The measured ionization potential of helium is 2372 kJ/mol.

For Bk, the ionization potential is 598 kJ/mol.

The ionization potential of the cerium atom is 534 kJ/mol.

The ionization potential of sodium is 496 kJ/mol.

In the gas phase, uranium has an ionization potential of 598 kJ/mol as a free atom.

The element copper has an ionization potential of 745 kJ/mol.

The measured ionization potential of cadmium is 868 kJ/mol.

What is the ionization potential of chromium? It is 653 kJ/mol.

For germanium, the ionization potential is 762 kJ/mol.

The element hydrogen has an ionization potential of 1312 kJ/mol.